Computed values

[a fit to the RPA's screening (on r2SCAN's bands)] NaZnP (P4/nmm): inverse screening length = 1.19 Å⁻¹
[phonons alone in r2SCAN, at 300 K] tetragonal HfZrAu intermetallic (I4mm): electron λ_mfp (300 K, r2SCAN) = 8.7 nm
[PBE] orthorhombic MnZn3 intermetallic (C222): volume = 14.9 Å³/atom; vs experiment: MnZn3 (Pm-3m): volume = 14.38 Å³/atom (diffraction)
[vdW-DF3-opt2] NbOBr2Cl (C2): volume = 27.4 Å³/atom
[r2SCAN, for one domain at 0 K] tetragonal lithium barium vanadium oxide LiBaVO4 (I-4): magnitude of d33 along [001] = 0.0 pC/N
[r²SCAN] Mn5NiRhPd (P4/mmm): volumetric mass density = 7.96 g/cc, cohesive energy Ec = 4.11 eV atom⁻¹, N(EF) = 0.35 per eV per atom
[LDA] cubic CuMgPdSn intermetallic (F-43m): volume = 15.6 Å³/atom
[r2SCAN+rVV10, for the best-conducting or the mean polarisation] cubic ZrMo3 intermetallic (Pm-3n): lowest plasmon energy for the most conductive or the average polarisation = 11.14 eV